DFT results

According to rVV10, Zr3S2Se4 in R3, no. 146 (-2% [0001] uniaxial strain) has a softest optical mode frequency at q = 0 (negative if unstable) of 61.25 cm-1.
At the MACE-MPA-0+D3(BJ) (machine-learned potential) level, ZrRhBi in F-43m shows a softest optical mode frequency at q = 0 (negative if unstable) of 160.4 cm-1.
According to PET-OMat-S (machine-learned potential), Ba3SrN4Br2 in P1 has a softest optical mode frequency at q = 0 (negative if unstable) of 59.02 cm-1.
According to PET-OMat-S (machine-learned potential), SrMg4Sc in F-43m, no. 216 (+1.6% [110] uniaxial strain) has a softest optical mode frequency at q = 0 (negative if unstable) of 103.4 cm-1.
According to DFT-r2SCAN, orthorhombic perovskite strontium zirconium trioxide in Pnma, no. 62 has a softest optical mode frequency at q = 0 (negative if unstable) of 95.35 cm-1, a mean electronic dielectric constant ε∞ of 4.246 and a mean long-wavelength refractive index of 2.061.
According to DFT-PBEsol, VRh2 in Cmcm, no. 63 has a softest optical mode frequency at q = 0 (negative if unstable) of 91.92 cm-1.
At the GFN1-xTB (tight binding) level, epsilon-titanium(II) oxide ((10-10) biaxial strain, ε = -1.6%) shows a softest optical mode frequency at q = 0 (negative if unstable) of 165.9 cm-1.
At the DFT-PBEsol level, BiCuO4 in Cmmm, no. 65 ((001)-plane biaxial strain: +1%, cell clamped out of plane) shows a softest optical mode frequency at q = 0 (negative if unstable) of 121.8 cm-1.
According to SevenNet-l3i5 (machine-learned potential), Cu2Ga2Se3Te in C2, no. 5 (applied [100]–[010] shear of +2.4%) has a softest optical mode frequency at q = 0 (negative if unstable) of 58.17 cm-1.
At the PET-OMat-S (machine-learned potential) level, TaIr in P4/mmm, no. 123 shows a softest optical mode frequency at q = 0 (negative if unstable) of 117.9 cm-1.
In the lab, SnO2 (P42/mnm) shows a thermal conductivity of 30.3 W/(m K) (ceramic, 311 K, 98% SnO2, bulk density 6.62 g/cm3), a thermal conductivity of 55 W/(m K) (rutile, in the basal plane) and a thermal conductivity of 98 W/(m K) (along c, 300 K). At the DFT-PBEsol level, rutile tin(IV) oxide shows a softest optical mode frequency at q = 0 (negative if unstable) of 102.8 cm-1, a lattice thermal conductivity at room temperature, averaged over x, y and z of 38.44 W/m·K, a κL perpendicular to c at room temperature of 32.10 W/m·K, a c-axis phonon thermal conductivity κph at room temperature of 51.13 W/m·K and a mean κ_lat of the monoisotopic crystal at room temperature of 40.56 W/m·K.
At the DFT-r2SCAN level, Ag2CdPbS2Se2 in Fmm2, no. 42 (applied [100]–[010] shear of +2.4%) shows a softest optical mode frequency at q = 0 (negative if unstable) of 26.44 cm-1.
According to DFT-r2SCAN, Zr2VRh in P4/mmm, no. 123 (at the lattice parameters of Ta2VRh) has a softest optical mode frequency at q = 0 (negative if unstable) of 137.7 cm-1.
At the DFT-PBEsol level, Nb2Cr in I4/mcm, no. 140 shows a softest optical mode frequency at q = 0 (negative if unstable) of -81.63 cm-1.
At the DFT-r2SCAN level, ZrPdCu4 in F-43m, no. 216 shows a softest optical mode frequency at q = 0 (negative if unstable) of 112.2 cm-1.
At the DFT-PBEsol level, Hf3RhCu2 in P4/mmm shows a softest optical mode frequency at q = 0 (negative if unstable) of 59.32 cm-1.
At the DFT-r2SCAN level, Mo2Cr3Fe in R-3m, no. 166 (uniaxial [11-20] strain of +3%, laterally clamped) shows a softest optical mode frequency at q = 0 (negative if unstable) of 104.8 cm-1.
At the HSE06+D3 level, bismuth selenide chloride in P63mc, no. 186 (at the lattice parameters of BiSeBr) shows a softest optical mode frequency at q = 0 (negative if unstable) of 12.36 cm-1.
At the DFT-r2SCAN level, Ga4BAs5 in I-4m2, no. 119 shows a softest optical mode frequency at q = 0 (negative if unstable) of 64.95 cm-1.
According to DFT-PBEsol, Ta2W3V4 in P-3m1, no. 164 has a softest optical mode frequency at q = 0 (negative if unstable) of 101.6 cm-1, a phonon-limited basal-plane resistivity at room temperature of 13.24 μΩ·cm, a phonon-limited resistivity along the c axis at room temperature of 14.29 μΩ·cm, a dimensionless electron–phonon coupling λel-ph of 0.628 and a 300 K electron mean free path of 4.704 nm.
At the DFT-PBEsol level, MgAgSe2O6 in C2/m, no. 12 (-1.2% [100] uniaxial strain) shows a softest optical mode frequency at q = 0 (negative if unstable) of 98.70 cm-1.
According to DFT (LDA), K4NiSb2S8 in P-1, no. 2 has a softest optical mode frequency at q = 0 (negative if unstable) of 38.60 cm-1.
At the HSE06+D3(BJ) level, HfSnTe4 in P3m1, no. 156 shows a softest optical mode frequency at q = 0 (negative if unstable) of 22.90 cm-1.
At the r²SCAN+D4 level, LaInF6 in Fm-3m (+2% biaxial strain in the (001) plane) shows a softest optical mode frequency at q = 0 (negative if unstable) of 46.96 cm-1, a mean electronic dielectric constant ε∞ of 1.951, a mean long-wavelength refractive index of 1.397 and a birefringence Δn (ne − no) of -0.001.
According to PET-OMAD-S (machine-learned potential), Cd3SnS3Te in R3m, no. 160 (at the lattice parameters of Cd3ZnS3Te) has a softest optical mode frequency at q = 0 (negative if unstable) of 31.80 cm-1.
At the MACE-MPA-0 (machine-learned potential) level, Ge3C in R-3m, no. 166 ((0001) biaxial strain, ε = +1.6%) shows a softest optical mode frequency at q = 0 (negative if unstable) of 35.34 cm-1.
According to DFT-HSE06, Ta3W2Ru in P4/mmm, no. 123 has a softest optical mode frequency at q = 0 (negative if unstable) of 78.56 cm-1.
At the AM05 level, TiRu2 in Fd-3m shows a softest optical mode frequency at q = 0 (negative if unstable) of -52.91 cm-1.
At the DFT-PBEsol level, MgZn4Se2Te3 in R3m, no. 160 shows a softest optical mode frequency at q = 0 (negative if unstable) of 26.10 cm-1.
According to DFT-PBEsol, Mg2ZrN2 in P-3m1, no. 164 (-2% [0001] uniaxial strain) has a softest optical mode frequency at q = 0 (negative if unstable) of 179.0 cm-1.
According to MACE-MPA-0 (machine-learned potential), GaCuOS in R-3m, no. 166 has a softest optical mode frequency at q = 0 (negative if unstable) of 44.01 cm-1.
At the MACE-MPA-0 (machine-learned potential) level, TaBAsO in P4/nmm, no. 129 (remark: doubtful: it relaxed to a cell whose proportions differ from the given one's by over 8%) shows a softest optical mode frequency at q = 0 (negative if unstable) of -567.4 cm-1.